First-principles data

When gamma-TiAl [P4/mmm] (at 15 GPa) is calculated with r²SCAN (remark: without LO-TO splitting), the highest optical phonon frequency at Γ is 374 cm⁻¹.
We ran PET-OMAD-S (machine-learned potential) on RbLiS [P4/nmm] (remark: without LO-TO splitting) and found that its highest optical phonon frequency at Γ is 382 cm⁻¹.
When Cd1 Cl4 Pb1 [I41/a, No. 88] is calculated with r2SCAN+rVV10 (remark: without LO-TO splitting), the highest optical phonon frequency at Γ is 267 cm⁻¹.
We ran PET-OMAD-S (machine-learned potential) on rock-salt NbC [Fm-3m] (at 6 GPa) (remark: without LO-TO splitting) and found that its highest optical phonon frequency at Γ is 545 cm⁻¹. Experiment gives NbC (Fm-3m) at ambient pressure a zone-centre TO phonon of 17 THz, or 567 cm⁻¹ (zone-centre optical mode, TO and LO not distinguished).
When HgZn2S3 [I-4m2] is calculated with PBEsol (remark: without LO-TO splitting), the highest optical phonon frequency at Γ is 310 cm⁻¹.
We ran r2SCAN+rVV10 on B1 K1 O2 [R-3c, No. 167] (remark: without LO-TO splitting) and found that its highest optical phonon frequency at Γ is 1550 cm⁻¹.
When PbCeV2O8 [I-4m2] is calculated with r²SCAN (remark: without LO-TO splitting), the highest optical phonon frequency at Γ is 868 cm⁻¹.
When InVNAs [R3m] is calculated with PBEsol (remark: doubtful; without LO-TO splitting), the highest optical phonon frequency at Γ is 533 cm⁻¹.
We ran PBEsol on NbTiN2 [P4/nmm] (remark: without LO-TO splitting) and found that its highest optical phonon frequency at Γ is 581 cm⁻¹.
We ran PBEsol on GeSi3 [P-4m2] (+1.5% shear strain between [110] and [001]) (remark: without LO-TO splitting) and found that its highest optical phonon frequency at Γ is 487 cm⁻¹. In experiments on Si0.75Ge0.25 (diamond-type random alloy, Fd-3m), the highest zone-centre phonon is 502 cm⁻¹ (film, 300 K, Raman scattering).
When β-HfNI is calculated with r2SCAN+D4 (remark: without LO-TO splitting), the highest optical phonon frequency at Γ is 621 cm⁻¹.
We ran PET-OMAD-S (machine-learned potential) on TaAs2 [I4/mmm] (remark: without LO-TO splitting) and found that its highest optical phonon frequency at Γ is 221 cm⁻¹. Experimentally, TaAs2 (monoclinic, C2/m) has a highest zone-centre phonon of 286.3 cm⁻¹ (single crystal, 10 K, polarized Raman scattering).
We ran r2SCAN+rVV10 on sodalite-type Li4Al3Si3O12Cl (remark: without LO-TO splitting) and found that its highest optical phonon frequency at Γ is 1041 cm⁻¹.
When Lu [P63/mmc] (at 2 GPa) is calculated with PET-MAD-S 1.6 (machine-learned potential) (remark: without LO-TO splitting), the highest optical phonon frequency at Γ is 115 cm⁻¹.
We ran PET-MAD-S 1.6 (machine-learned potential) on C1 N2 V2 W1 [P3m1, No. 156] (remark: without LO-TO splitting) and found that its highest optical phonon frequency at Γ is 696 cm⁻¹.
We ran PBEsol on Ag1 In1 Li2 [F-43m, No. 216] (remark: without LO-TO splitting) and found that its highest optical phonon frequency at Γ is 354 cm⁻¹.
We ran PBEsol on AlB2-type TaB2 (at 9 GPa) (remark: without LO-TO splitting) and found that its highest optical phonon frequency at Γ is 852 cm⁻¹.
We ran PET-OMAD-S (machine-learned potential) on ordered Si0.5Ge0.5 [R-3m, No. 166] (remark: without LO-TO splitting) and found that its highest optical phonon frequency at Γ is 479 cm⁻¹. In the lab, Si0.5Ge0.5 (diamond-type random alloy, Fd-3m) shows a highest zone-centre phonon of 490 cm⁻¹ (film, 300 K, Raman scattering).
We ran PET-MAD-S 1.6 (machine-learned potential) on C1 Nb1 V1 [I-4m2, No. 119] (remark: without LO-TO splitting) and found that its highest optical phonon frequency at Γ is 785 cm⁻¹.
When Ag1 Ir2 W1 [P4/mmm, No. 123] is calculated with r²SCAN (remark: without LO-TO splitting), the highest optical phonon frequency at Γ is 189 cm⁻¹.
When Ag2CuAl [P3m1] is calculated with EAM (force field) (remark: without LO-TO splitting), the highest optical phonon frequency at Γ is 258 cm⁻¹.
When Be1 Bi1 F7 Hg2 [P-1, No. 2] is calculated with HSE06 (remark: without LO-TO splitting), the highest optical phonon frequency at Γ is 826 cm⁻¹.
We ran PBEsol on VZr2CN2 [P3m1] (remark: without LO-TO splitting) and found that its highest optical phonon frequency at Γ is 616 cm⁻¹.
We ran PET-OMAD-S (machine-learned potential) on Cd2 Mg1 S3 [P3m1, No. 156] (remark: without LO-TO splitting) and found that its highest optical phonon frequency at Γ is 352 cm⁻¹.